Calculated properties

* KNbO6SrTc [F-43m]: HSE E_form -2.4 eV per atom
* SrAc2O4 [I-42d]: r²SCAN E_form -3.3 eV per atom
* AcRbS2 [R-3m]: r2SCAN+rVV10 atomic volume 32 Å3/atom
* 1T-CNb2S2: r2SCAN+rVV10 flat-surface absorptance averaged over the solar spectrum 53 %, plasmonic figure of merit −ε′/ε″ at 633 nm 0.00, optical reflectivity at a wavelength of 633 nm 30 %
* α-Sn: GFN1-xTB (tight binding) (remark: without LO-TO splitting) top zone-centre optical mode 213 cm⁻¹; vs measured: Sn (alpha (diamond cubic), Fd-3m): highest zone-centre phonon = 196.7 cm⁻¹ (film, 300 K, Raman mapping)
* Br3IRb4 [Pm-3m]: GGA-PBEsol aggregate compressional wave velocity VP 2.489 km s⁻¹, shear sound speed (polycrystalline) 1.359 km s⁻¹, Debye temperature from elastic constants 129.4 K
* C3U4Zr [R-3m]: r²SCAN volumetric mass density 14.74 g cm⁻³, energy relative to competing phases 3 meV/atom, cohesive energy Ec 6.74 eV per atom, total density of states (TDOS) at EF 1.37 per eV per atom
* barium monoferrite (BaFe2S4) [I4/m]: GGA-PBE computed smallest direct gap 0.73 eV
* cubic BaCl2 [Fm-3m], under 6 GPa: PBEsol+D3 hole eff. mass (directional harmonic avg.) 0.920 m₀
* AuNa2Sb [Cmcm]: r2SCAN+rVV10 with independent particles and HSE06's gap high-frequency dielectric constant ε∞ in the independent-particle approximation 14.24, polarization anisotropy of the absorption onset 0.61 eV, photovoltaic efficiency limit for an absorber thickness of 500 nm 18.1 %, α at λ = 589 nm 33.35 per μm
* Au2CaO8Sr4 [I4/mmm]: HSE E_form -2.0 eV per atom
* AgAlCu2 [P-3m1]: r²SCAN density of states within about 0.2 eV of the Fermi energy 0.248 states/eV per atom, mean carrier speed at the Fermi energy 8.427 10⁵ m/s, G_Hill 43.63 GPa, polycrystalline Young's modulus (Hill) 117.3 GPa, elastic constant C11 177.2 GPa, elastic constant C12 104.6 GPa
* Fe2Si2Zr [Pbcm]: r²SCAN volumetric mass density 6.39 g cm⁻³, energy relative to competing phases 18 meV/atom, cohesive energy Ec 5.42 eV per atom, total density of states (TDOS) at EF 0.44 per eV per atom
* NTaV [P3m1]: r²SCAN atomic volume 12 Å3/atom
* Li2CdGeS4 [Pmn21]: r2SCAN+rVV10 volumetric mass density 3.24 g cm⁻³, energy relative to competing phases -30 meV/atom, cohesive energy Ec 3.61 eV per atom
* FrLaO2 [P63/mmc]: HSE optical permittivity ε_opt 3.84, wavenumber of the softest optical phonon 30 cm⁻¹, highest phonon frequency 437 cm⁻¹
* CsHS2V2 [P4/mmm]: r2SCAN+rVV10 net magnetization 0.0 μB per atom
* LuCo3O6 [P212121]: r²SCAN net magnetization 0.0 μB per atom
* BiCr2CuO6 [P1]: r²SCAN net magnetization 0.4 μB per atom
* fluorite-type AuGa2, under 2.5 GPa: GGA-PBE computed electronic band gap 0.0 eV; vs measured: AuGa2 (CaF2 type, Fm-3m) at ambient pressure: band gap = 0 eV (a metal, no gap)
* KLaS2 [R-3m]: rSCAN hole eff. mass (directional harmonic avg.) 0.830 m₀
* GaAlSb2 [P-4m2]: GGA-PBEsol lowest optical phonon frequency at Γ (imaginary shown as negative) 56.79 cm⁻¹
* GeO6Si2 [C2], uniaxial strain ε = -1% along [010]: HSE06@PBE computed electronic band gap 6.6 eV
* zinc-blende AsB, (001) in-plane biaxial strain of +3%: GFN1-xTB (tight binding) atomic volume 14 Å3/atom; vs measured: unstrained AsB (F-43m): volume = 13.63 Å³/atom (diffraction)
* Zn2GeO4 [P4122]: r²SCAN (remark: or more) highest hole effective mass in any crystal direction 50 m₀
* NbW2 [I4/mmm]: LDA ρ0λ within the basal plane 8.498 10⁻¹⁶ Ω m², bulk resistivity × MFP, c direction 10.08 10⁻¹⁶ Ω m²
* RhScZn2 [Fm-3m]: r²SCAN computed electronic band gap 0.0 eV
* Ni2SiZn [Fm-3m]: r²SCAN E_form -0.4 eV per atom
* BHf2Lu2S3 [P-3m1], spin-unpolarized: GGA-PBE volumetric mass density 9.50 g cm⁻³, cohesive energy Ec 6.04 eV per atom, total density of states (TDOS) at EF 0.42 per eV per atom
* half-Heusler TiPtGe [F-43m], at 3 GPa: HSE computed smallest valence-to-conduction band gap at the same k-point 2.677 eV
* BNa2O3Tl [Pmmn]: DD-RSH-CAM with spin-orbit coupling computed electronic band gap 4.8 eV
* Ca6GeN2Se [Cmmm]: r²SCAN net magnetization 0.0 μB per atom